Calculated properties

## orthorhombic Si2CN4 (space group Aea2), +0.5% (001) biaxial strain
EV93 results
calculated smallest valence-to-conduction band gap at the same k-point: 4.767 eV

## orthorhombic barium bromoiodide (space group Pnma)
rev-vdW-DF2 results
calculated smallest valence-to-conduction band gap at the same k-point: 3.758 eV
experiment: optical gap 5.35 eV (exciton peak in VUV luminescence excitation spectrum)

## monoclinic Zn2SSe (space group Cm)
PBE0@PBE results
calculated smallest valence-to-conduction band gap at the same k-point: 3.533 eV

## trigonal InSCl (space group P3m1)
LDA results
calculated smallest valence-to-conduction band gap at the same k-point: 1.635 eV

## monoclinic CaGaH5 (space group P21), (001) in-plane biaxial strain of +3%, no out-of-plane cell relaxation
r2SCAN+D3(BJ) results
calculated smallest valence-to-conduction band gap at the same k-point: 3.517 eV

## monoclinic Pb2HgS3 (space group C2/m), (100) surface, film 12.0 angstroms in thickness
PBEsol results
calculated smallest valence-to-conduction band gap at the same k-point: 1.084 eV

## monoclinic C26H16O2 (space group P21/c), (010) in-plane biaxial strain of +3%, no out-of-plane cell relaxation
B1WC results
calculated smallest valence-to-conduction band gap at the same k-point: 2.769 eV